Simulation summary

tetragonal HfMgTi2Sb2 [I4mm], with the lattice vectors of HfMgTi2Bi2 by SevenNet-0 (machine-learned potential) => bulk modulus 41 GPa
RbAgMgSe2 [Cmme] by r²SCAN+rVV10 => bulk modulus 23 GPa
monoclinic Ta2Se3 [C2/m] by r²SCAN+rVV10 => bulk modulus 52 GPa
orthorhombic Sc7Sb2Te2 [Imm2] by r2SCAN meta-GGA => bulk modulus 72 GPa
cubic Hg2Sb2O7 [Fd-3m] by r²SCAN+rVV10 => bulk modulus 183 GPa
tetragonal Sc2MgSnC [P4/mmm] by r2SCAN meta-GGA => bulk modulus 98 GPa
Ag2NiCrF7 weberite by r²SCAN+U => bulk modulus 88 GPa
tetragonal MgPd7As2 [I4/mmm] by r2SCAN meta-GGA => bulk modulus 148 GPa
Ba3Pd3Sn [Cmcm] by r2SCAN meta-GGA => bulk modulus 43 GPa
hexagonal Y10RhCd3 [P6_3/mmc] by r2SCAN meta-GGA => bulk modulus 54 GPa
hexagonal Sc3GaN2 [P6_3/mmc] by r2SCAN meta-GGA => bulk modulus 138 GPa
tetragonal La5GeBi4 [I4/m] by r²SCAN+rVV10 => bulk modulus 54 GPa
trigonal BaBiPO6 [P312] by DFT (PBEsol) => bulk modulus 100 GPa
orthorhombic MgCd2Se2S [Cmc2_1] by r²SCAN+rVV10 => bulk modulus 56 GPa
trigonal CdZn4S5 [P3m1] by r²SCAN+rVV10 => bulk modulus 76 GPa
Fe7Pt [Cmmm] by EAM (force field) => bulk modulus 188 GPa
trigonal B2NP [P3m1] by GFN1-xTB (tight binding) => bulk modulus 218 GPa
tetragonal HgZnSe2 [I-42d] by Stillinger-Weber (force field) => bulk modulus 58 GPa
tetragonal TiTaNiPd [P4mm] by r2SCAN meta-GGA => bulk modulus 190 GPa
tetragonal Y5Sc4Ir4 [I4/m] by r2SCAN meta-GGA => bulk modulus 88 GPa
monoclinic CuAs2Te [C2/m] by r2SCAN meta-GGA => bulk modulus 66 GPa
C40 TaSi2 by r2SCAN meta-GGA => bulk modulus 196 GPa [lab value: bulk modulus 192.5 GPa (295 K, resonant ultrasound spectroscopy)]
AuRhSnSe3 [Cmcm] by r2SCAN meta-GGA => bulk modulus 73 GPa
CaRhTeO6 [P-31c] by r2SCAN meta-GGA => bulk modulus 112 GPa